Calculated properties

Within DFT-r2SCAN, Pt2RhSb (space group Cmmm) is found to have an atomic volume of 16 Å³/atom.
BaAuIn2Ge (space group I4mm) was studied in PET-OMAD-S (machine-learned potential), where its atomic volume equals 25 Å³/atom.
Within r2SCAN+rVV10, Na2USnTe4 (space group P2/m) is found to have an atomic volume of 32 Å³/atom.
Li3MnAl3O7 (space group R-3m) was studied in r2SCAN+U, where its atomic volume equals 9 Å³/atom.
Within N12, NiSbTe (space group Pmn21) is found to have an atomic volume of 21 Å³/atom.
BaCuSn3 (space group I4mm) (-0.5% biaxial strain in the (100) plane) was studied in DFT-HSE06, where its atomic volume equals 27 Å³/atom.
Within rVV10, AuAsSe (space group Cm) is found to have an atomic volume of 23 Å³/atom.
Within r2SCAN+rVV10, NiRh2Sb3 (space group P21/m) is found to have an atomic volume of 18 Å³/atom.
Within DFT-r2SCAN, Ag2CuSnTe4 (space group C2) is found to have an atomic volume of 31 Å³/atom.
Within DFT-PBEsol, NbCoCu4 (space group F-43m) (biaxially strained by -1.5% in the (001) plane) is found to have an atomic volume of 12 Å³/atom.
SrHgAl (space group Imm2) was studied in DFT-r2SCAN, where its atomic volume equals 26 Å³/atom.
BaSr3ZnAu (space group Pmm2) was studied in MACE-MPA-0 (machine-learned potential), where its atomic volume equals 40 Å³/atom.
Within DFT-r2SCAN, Au2Hg3 (space group P4132) is found to have an atomic volume of 21 Å³/atom.
IBr (space group Cmcm) (NSP calculation) was studied in HSE06+D3, where its atomic volume equals 36 Å³/atom.
ordered Sr0.5Ca0.5S2 (space group P2/c) was studied in DFT (LDA), where its atomic volume equals 23 Å³/atom.
La2O2ClI (space group P4mm) was studied in DFT-PBEsol, where its atomic volume equals 22 Å³/atom.
Within DFT-PBEsol, Zr3Ni4Sb4 (space group I-42m) is found to have an atomic volume of 20 Å³/atom.
Ag3Ga2Sn2 (space group P-1) was studied in DFT-r2SCAN, where its atomic volume equals 21 Å³/atom.
Within PET-OMat-S+D3(BJ) (machine-learned potential), ordered Mo0.5W0.5N2 (space group Pmm2) is found to have an atomic volume of 9 Å³/atom.
η-AuSn4 (space group Ccce) was studied in r2SCAN+SOC, where its atomic volume equals 25 Å³/atom. As measured, AuSn4 (Aea2) has a volume of 24.84 Å³/atom (diffraction).
Li2MnVF6 (space group R3) was studied in r2SCAN+U, where its atomic volume equals 11 Å³/atom.
Ir8PdZnB6 (space group Pmmm) was studied in DFT-r2SCAN, where its atomic volume equals 12 Å³/atom.
ordered ZrS1.25Se0.5Te0.25 (space group P3m1) was studied in r2SCAN+D3(BJ), where its atomic volume equals 24 Å³/atom.
Within DFT-r2SCAN, B2 ErAu is found to have an atomic volume of 22 Å³/atom. Experimentally, it has a volume of 21.94 Å³/atom (diffraction).
Hf4AlC2 (space group Cmcm) was studied in DFT-r2SCAN, where its atomic volume equals 16 Å³/atom.
Ti3Ga5 (space group Pmmm) was studied in MACE-MPA-0 (machine-learned potential), where its atomic volume equals 16 Å³/atom.
Y4V2Zn3C3 (space group C2/c) was studied in DFT-r2SCAN, where its atomic volume equals 17 Å³/atom.
Within DFT-r2SCAN, RhGeO2 (space group R-3m) is found to have an atomic volume of 13 Å³/atom.
Rb3Er(PO4)2 (space group P-3m1) was studied in DFT-r2SCAN, where its atomic volume equals 16 Å³/atom.
Within DFT-r2SCAN, TlAsO4 (space group Cmcm) is found to have an atomic volume of 14 Å³/atom.
Sc2HfZn2 (space group Cmcm) was studied in DFT-r2SCAN, where its atomic volume equals 19 Å³/atom.
Within DFT-r2SCAN, Co5MnS8 (space group F-43m) is found to have an atomic volume of 16 Å³/atom.